Q: What does r²SCAN give for CaCu2Ge2Y in No. 164?
A: The atomic volume is 19.9 Å³/atom.

Task: estimate the r²SCAN result for In2NP in No. 156.
Answer: atomic volume 20.3 Å³/atom

Q: What does BEEF-vdW give for Pb5Se7SnZn in No. 160 (-1% [0001] uniaxial strain)?
A: The atomic volume is 29.5 Å³/atom.

Q: What does vdW-DF-cx give for BrCl2Tl in No. 8?
A: The atomic volume is 29.8 Å³/atom.

Q: What does r²SCAN give for B2BaBe2O6 in No. 70?
A: The atomic volume is 10.9 Å³/atom.
As measured, it has a volume of 10.89 Å³/atom (diffraction).

Q: What does r²SCAN give for I4InNa in No. 82?
A: The atomic volume is 49.7 Å³/atom.
Experiment gives I4InNa (P21/c) a volume of 42.34 Å³/atom (diffraction).

Q: What does PET-OMat-S (machine-learned potential) give for Co15FeNi4 in No. 123 (at a pressure of 2.5 GPa)?
A: The atomic volume is 10.7 Å³/atom.

Task: estimate the r²SCAN result for C2Co11Mn7 in No. 84.
Answer: atomic volume 11.3 Å³/atom

Q: What does r2SCAN+rVV10 give for KSbSe2 in No. 2?
A: The atomic volume is 30.2 Å³/atom.
Experiment gives it a volume of 30.48 Å³/atom (diffraction).

Task: estimate the PBEsol result for AgHfZn2 in No. 225.
Answer: atomic volume 16.0 Å³/atom

Q: What does r²SCAN give for Ag2AuPd in No. 139?
A: The atomic volume is 16.6 Å³/atom.

Q: What does MACE-MPA-0+D3(BJ) (machine-learned potential) give for AsGaIn3PSb2 in No. 6?
A: The atomic volume is 29.4 Å³/atom.